Pt₆Ni₂LaCaB₂ (space group Cmmm, No. 65) was studied in r2SCAN, where its bulk modulus equals 171 GPa. Within r²SCAN+rVV10, rhombohedral PtCoO₂ (0001) grown on tetragonal NbP (001) is found to have a shortest distance across of 2.54 Å. hexagonal MnSb (101̄1) grown on tetragonal PrOBr (001) was studied in r²SCAN+rVV10, where its shortest distance across equals 2.67 Å and its interface dipole equals 0.217 eV. MoVCrO₆ (space group P4₂nm, No. 102) was studied in r²SCAN+U, where its mean Bader basin volume (Cr) equals 7.6 Å³, its mean Bader basin volume (V) equals 6.9 Å³, its mean Bader basin volume (Mo) equals 9.3 Å³ and its mean Bader basin volume (O) equals 11.5 Å³. Within r²SCAN+rVV10, C₃H₉AsN₆O₄ (space group P1̄, No. 2) is found to have an elastic constant (C24) of 14.3 GPa, an elastic constant (C25) of 0.0 GPa, an elastic constant (C26) of 16.6 GPa, an elastic constant (C34) of 5.9 GPa, an elastic constant (C35) of -12.8 GPa and an elastic constant (C36) of 10.0 GPa. Within GAM, CdNaP (space group P6₃/mmc, No. 194) is found to have a hole mass (harmonic mean over directions) of 0.120 m_e, a shear modulus (Hill average) of 15.69 GPa, a Young's modulus (Hill average) of 39.88 GPa, an elastic constant C11 of 92.43 GPa and an elastic constant C12 of 49.47 GPa. Within r2SCAN, Ca2InAlS5 (space group Cmc21) (remark: signs depend on the cell's orientation) is found to have a piezoelectric strain coefficient (d15) of 5.9 pC/N, a piezoelectric strain coefficient (d24) of 13.5 pC/N, a piezoelectric strain coefficient (d31) of -0.7 pC/N, a piezoelectric strain coefficient (d32) of 5.4 pC/N and a piezoelectric strain coefficient (d33) of 7.7 pC/N. Al₅NbTaTi (space group P4/mmm, No. 123) was studied in PBEsol, where its lowest optical phonon at the zone centre (negative if imaginary) equals 136.1 cm⁻¹, its resistivity from phonons at 300 K (in the basal plane) equals 14.67 μΩ cm, its resistivity from phonons at 300 K (along c) equals 36.82 μΩ cm, its electron-phonon coupling constant λ equals 0.198 and its electrons' mean free path at 300 K equals 13.76 nm. Within r²SCAN with HSE06 band edges, Ni on At's site in GeAt4O12 (space group P-1) (site 2i at 0.01 0.72 0.33) is found to have a zero phonon line (hole capture at charge -3) of 1.93 eV, a relaxation energy (hole capture at charge -3) of 0.83 eV, a mean phonon energy (hole capture at charge -3) of 36 meV, a classical barrier to nonradiative capture (hole capture at charge -3) of 0.36 eV, an emission peak if radiative (hole capture at charge -3) of 1.09 eV and an emission width at 300 K (hole capture at charge -3) of 0.53 eV. C₁₈H₁₂N₄ (space group P1̄, No. 2) (at 2 gigapascals) was studied in rVV10, where its hole mass (harmonic mean over directions) equals 0.533 m_e. Within r²SCAN shifted to the HSE06 gap, SnGeO3 (space group R-3) is found to have an onset of direct absorption at 1 per μm of 3.53 eV, a calculated onset above band gap of 0.73 eV, an onset of direct absorption at 10 per μm of 4.39 eV, a direct absorption at 589 nm of 0.00 per μm and an efficiency of an ideal solar cell 0.5 μm thick by direct absorption of 1.1 %. Within r²SCAN+U, BaFe3(PO4)3 (space group Imma) is found to have a distance to the next valence band of its spin of 0.00 eV and a distance to the valence top of the other spin of 1.02 eV. Within r2SCAN, SnGa₃V₁₂ (space group Pmmm, No. 47) is found to have an elastic constant (C44) of 50.9 GPa, an elastic constant (C55) of 51.1 GPa and an elastic constant (C66) of 54.4 GPa. WTaZr (space group Imma, No. 74) was studied in r2SCAN, where its density of states within about 0.2 eV of the Fermi level equals 1.155 states/eV per atom. Within r²SCAN+U, rhombohedral NiLaO₃ is found to have an elastic constant (C11) of 257 GPa, an elastic constant (C12) of 133 GPa, an elastic constant (C13) of 122 GPa, an elastic constant (C33) of 299 GPa, an elastic constant (C44) of 91.5 GPa and an elastic constant (C14) of 12.0 GPa. Pb₂LiIO₆ (space group C2/m, No. 12) was studied in HSE06, where its calculated band gap equals 4.11 eV. Fe₃LaGe₂ (space group P6₃/mmc, No. 194) was studied in r2SCAN, where its magnetisation equals 0.79 T and its spin polarisation at Fermi level equals -15 %. Rh2FeSi (space group Cmcm) was studied in r2SCAN, where its magnetisation equals 0.89 T and its spin polarisation at Fermi level equals -33 %. Sn₂Au₂Sb (space group Cc, No. 9) was studied in r²SCAN+rVV10, where its states at the Fermi level per eV per atom of its element (Au 5d) equals 0.099, its states at the Fermi level per eV per atom of its element (Sn 5s) equals 0.077, its states at the Fermi level per eV per atom of its element (Sn 5p) equals 0.45, its states at the Fermi level per eV per atom of its element (Sb 5s) equals 0.058 and its states at the Fermi level per eV per atom of its element (Sb 5p) equals 0.46. Cs2Cu2Te3 (space group P-1) was studied in r²SCAN+rVV10, where its energy above hull equals 71 meV/atom, its cohesive energy equals 3.09 eV/atom, its density equals 5.71 g/cm³ and its formation energy with spin-orbit coupling equals -0.614 eV/atom. Within AMSET without the carriers' screening of phonons (r²SCAN's bands fitted to HSE06's, with spin-orbit coupling), Ga2SbSe4 (space group P4/nnc) is found to have a mobility of electrons at 900 K by AMSET of 1 cm²/(V s), a peak power factor with electrons at 900 K by AMSET of 4.5 μW/(cm K²), a Seebeck coefficient with 10¹⁹ electrons per cm³ at 900 K by AMSET of -569 μV/K, a peak figure of merit with electrons at 900 K for an assumed lattice of 0.34, a mobility of electrons at 900 K by AMSET along the second-best axis of 1 cm²/(V s) and a rate at which polar phonons scatter electrons in the pure crystal at 900 K of 501.3 per ps. Within r2SCAN, KCN (space group R3m, No. 160) is found to have a formation energy of -0.35 eV/atom. As measured, KCN (Fm-3m) has a formation enthalpy of -113 kJ/mol, or -0.39 eV/atom (298 K). Within r2SCAN, AgCuAl2 (space group I-4m2) (on the lattice of AgCuZn2) is found to have a density of states within about 0.2 eV of the Fermi level of 0.330 states/eV per atom, a mean Fermi velocity of 9.175 10⁵ m/s, a Drude plasma energy (mean over directions) of 7.732 eV, a Drude plasma energy (in the basal plane) of 8.063 eV, a Drude plasma energy (along c) of 7.025 eV and a resistivity times mean free path, ρλ (mean over directions) of 8.765 10⁻¹⁶ Ω m². Within HSE06+BSE, SiH₄ (space group I4̄3m, No. 217) is found to have a binding energy of the lowest direct exciton of 1.940 eV, an energy of the lowest bright exciton of 6.405 eV and a refractive index at 589 nm with excitons of 1.716. Zr5Si3 on BeTe(001) was studied in r²SCAN with HSE06 band edges (remark: this method failed a lab check: a barrier's change between two contacts on one III–V crystal; this method failed a lab check: a barrier's change between two nitrides or other such compounds on Si or Ge), where its electron barrier equals 1.43 eV and its hole barrier equals 0.977 eV. Within PBEsol, ordered Zr₀.₅Ti₀.₅O₂ (space group R3̄m, No. 166) is found to have a calculated smallest direct gap of 1.848 eV. Experimentally, Zr0.5Ti0.5O2 (alloy, Pbcn) has a band gap of 3.65 eV (diffuse reflectance at room temperature). Within r2SCAN, CoFe₂ (space group P2₁/m, No. 11) is found to have a mean Bader charge (Fe) of 0.07 e and a mean Bader charge (Co) of -0.13 e. Ru2Si on O-terminated diamond(111) was studied in r2SCAN, where its interface energy equals -2.91 J/m². ReSrH₉ (space group P6₃/mmc, No. 194) was studied in HSE06, where its calculated band gap equals 4.86 eV. Within HSE06 + SOC, electron carriers in tetragonal Ruddlesden-Popper Hf₂Sr₃O₇ (space group I4/mmm, No. 139) is found to have a highest power factor over relaxation time (300 K) of 5.7 ×10¹⁰ W/(m K² s), a highest power factor over relaxation time (600 K) of 15 ×10¹⁰ W/(m K² s) and a highest power factor over relaxation time (900 K) of 32 ×10¹⁰ W/(m K² s). Within PBEsol, Mo₃Nb₂Ta (space group P4/mmm, No. 123) (keeping the TaW₂Mo₃ lattice) is found to have a resistivity from phonons at 300 K (in the basal plane) of 3.837 μΩ cm, a resistivity from phonons at 300 K (along c) of 4.607 μΩ cm, an electron-phonon coupling constant λ of 0.267 and an electrons' mean free path at 300 K of 16.73 nm. Within r2SCAN, KSbO₂ (space group C2/c, No. 15) is found to have a bulk modulus of 31 GPa.